Simulation summary

r2SCAN+rVV10 predicts that Br3NY2 (C2/m, No. 12) has a volume of 25.4 A^3/atom.
rVV10 predicts that Zr2SnPtSe8 (P3m1) (remark: without LO-TO splitting) has a highest optical phonon frequency at Γ of 242 cm⁻¹.
r2SCAN meta-GGA gives LaAu3Al3 (Pmmn) a density of electronic states at ε_F of 0.44 per eV per atom.
r2SCAN+rVV10 with HSE06 band edges predicts that a tetragonal CuGaS2(101)/monoclinic TiS3(10-1) junction has a barrier height for holes going from the film to the substrate of 0.0480 eV and a barrier height for electrons going from the substrate to the film of 1.15 eV.
WC predicts that Br2HK (R-3m, No. 166) has a volume of 36.4 A^3/atom.
HSE06 hybrid DFT predicts that Al3Ni2U (P6/mmm, No. 191) (remark: not the ground state) has a density of states within about 0.2 eV of the Fermi energy of 0.425 states/eV per atom, a spin polarization ratio near the Fermi energy of 9.90 % and a highest spin moment of any atom of 2.356 Bohr magnetons.
r2SCAN meta-GGA predicts that a (001)-oriented surface of Au3La3Y2 (Immm, No. 71) (10.9 Å thick layer) has a ⟨d_NN⟩ of 3.004 Å, a z_max − z_min of the slab's atomic positions of 9.986 Å and a smallest interatomic separation of 2.819 Å.
r2SCAN+rVV10 predicts that LiNaTe4Y2 (P2/m, No. 10) has a hole eff. mass (a direction) of 0.44 mₑ, a hole effective mass along the b axis of 0.48 mₑ and a hole effective mass perpendicular to the ab plane of 1.6 mₑ.
r2SCAN+rVV10 predicts that hexagonal Sr(10-11) deposited on rhombohedral Y6WO12(11-20) (remark: this method failed a lab check: work of separation) has an ideal work of separation of 1.30 J m-2.
r2SCAN meta-GGA predicts that AuBa6Pd (R-3, No. 148) has a B_0 of 13 GPa.
r2SCAN meta-GGA gives MoPRh (Pnma, No. 62) a plasma energy ħω_p of 2.36 eV, a root-mean-square Fermi velocity of 2.93 ×10⁵ m/s, a ρλ of 27.4 ×10⁻¹⁶ Ω m², a lowest plasma frequency ω_p of 1.89 eV, a largest principal plasma frequency of 2.98 eV and a product of bulk resistivity and mean free path (ρ_0λ) along the optimal axis of 17.2 ×10⁻¹⁶ Ω m².
HSE06 hybrid DFT predicts that B2GeO8Sm2 (Pbcn, No. 60) has a high-frequency dielectric constant of 3.41, a real part of the refractive index of 1.85, an optical birefringence of 0.050, a below-gap reflectance of 0.088 and a high-frequency polarizability α_∞ of 15.1 Å³ per formula unit.
r2SCAN meta-GGA gives BiNaO8Se2 (C2/m, No. 12) a Pugh's ratio B/G of 1.52, a compressional wave velocity of 3.31 km/s, a speed of sound (transverse waves) of 1.96 km/s, a v_m of 2.17 km/s, a Debye temperature T_D of 258 K and a glass limit of κ_lat of 0.64 W m-1 K-1.
r2SCAN+rVV10 gives InF (Pnma) an Im ε_inter at ħω = 3 eV of 11 and an Im ε_inter at ħω = 5 eV of 2.5.
HSE06 hybrid DFT gives MgO (magnesium monoxide) (P3m1, No. 156) (lattice fixed to that of ZnO) a calculated minimum direct band gap of 5.239 eV. When unstrained MgO (Fm-3m) is measured, the band gap is 7.8 eV.
r2SCAN+rVV10 with HSE06 band edges gives a tetragonal TiAl(110) contact on tetragonal Nd2O2Te(102) (remark: this method failed a lab check: a barrier's change between two metals on one substrate; 4f levels left out) a Schottky barrier height for electrons of 0.715 eV and a Schottky barrier height for holes of 1.46 eV.
r2SCAN+SOC gives Ge2Hf6Ni (P-62m, No. 189) (+0.5% [0001] uniaxial strain) a volume of 18.9 A^3/atom.
DFT-LDA gives C3Ge4Si (P-6m2, No. 187) (remark: doubtful: it includes the strain energy of another functional's geometry) a ΔE_f of 1.34 eV atom⁻¹.
r2SCAN meta-GGA gives FH4KO4 (Pbca, No. 61) an energy above the ground-state hull of 192 meV atom⁻¹, a cohesive energy of 3.28 eV atom⁻¹ and a theoretical density of 2.09 g/cc.
DFT (PBEsol) predicts that MoPdZr4 (P4/mmm, No. 123) has a ΔE_f of -0.24 eV atom⁻¹.
HSE06+SOC predicts that positive charge carriers (holes) in Al2CO (aluminium monoxycarbide) (R-3m, No. 166) has a S at carrier concentration 1e+18 cm⁻³ and T = 600 K of 669 uV/K, a S at carrier concentration 1e+19 cm⁻³ and T = 600 K of 471 uV/K, a S at carrier concentration 1e+20 cm⁻³ and T = 600 K of 272 uV/K and a S at carrier concentration 1e+21 cm⁻³ and T = 600 K of 81 uV/K.
r2SCAN meta-GGA gives Ba3Hg10In (Immm, No. 71) a plasma energy ħω_p of 3.00 eV, a root-mean-square Fermi velocity of 4.81 ×10⁵ m/s, a ρλ of 28.6 ×10⁻¹⁶ Ω m², a lowest plasma frequency ω_p of 2.56 eV, a largest principal plasma frequency of 3.41 eV and a product of bulk resistivity and mean free path (ρ_0λ) along the optimal axis of 24.1 ×10⁻¹⁶ Ω m².
r2SCAN meta-GGA gives the (001) surface of Na2BeGeO4 (P21/c) (ending in O over Be) a shift of the outer O atoms toward the vacuum, relative to the slab midplane of -0.02 Å.
DFT (PBEsol) predicts that InPS3 (Immm, No. 71) has an orientationally averaged electronic relative permittivity ε_r,∞ of 8.417 and a direction-averaged n(0) of 2.901.
r2SCAN meta-GGA gives ordered Rh5Sn0.5Ge2.5 (Pm, No. 6) an average distance from the Sn site to its 6 nearest neighbors of 2.703 Å.
HSE06+SOC predicts that n-type conduction in Ba4InO8Sb (Cmmm, No. 65) has a S at carrier concentration 1e+18 cm⁻³ and T = 300 K of -372 uV/K, a S at carrier concentration 1e+19 cm⁻³ and T = 300 K of -184 uV/K and a S at carrier concentration 1e+20 cm⁻³ and T = 300 K of -55 uV/K.
r2SCAN+rVV10 gives LaSc5Sb6 (C2/m) (remark: metallic, and in good metals electrons carry most of the heat) a Pugh's ratio B/G of 1.79, a compressional wave velocity of 4.59 km/s, a speed of sound (transverse waves) of 2.60 km/s, a v_m of 2.89 km/s, a Debye temperature T_D of 287 K and a glass limit of κ_lat of 0.61 W m-1 K-1.
r2SCAN shifted to the HSE06 gap predicts that C2HoKO6 (C2/c, No. 15) has a long-wavelength refractive index of 1.64, a high-frequency dielectric constant of 2.68, a refractive index at 589 nm of 1.65, a zero-frequency electronic birefringence Δn(0) of 0.123, a refractive-index anisotropy at 589 nm of 0.128 and a ν_d of 63.
PBEsol+D3(BJ) predicts that HgCdS2 (R3m) (on the lattice of HgZnS2) has a hole eff. mass (directional harmonic avg.) of 0.132 mₑ.
r2SCAN+rVV10 gives Bi2Y (I4/mcm, No. 140) a 4d-projected local density of states at the Fermi level per eV per yttrium atom of 0.27, a 6s-projected local density of states at the Fermi level per eV per bismuth atom of 0.028 and a 6p-projected local density of states at the Fermi level per eV per bismuth atom of 0.41.
r2SCAN meta-GGA predicts that Ga2NbPt (P4/mmm, No. 123) has an average QTAIM atomic volume of Nb of 14.2 Å³, an average QTAIM atomic volume of Pt of 20.8 Å³ and an average QTAIM atomic volume of Ga of 13.6 Å³.
r2SCAN meta-GGA predicts that Sr2CaSbO6 (C2/m) has a calculated band gap including spin-orbit coupling of 0.00 eV.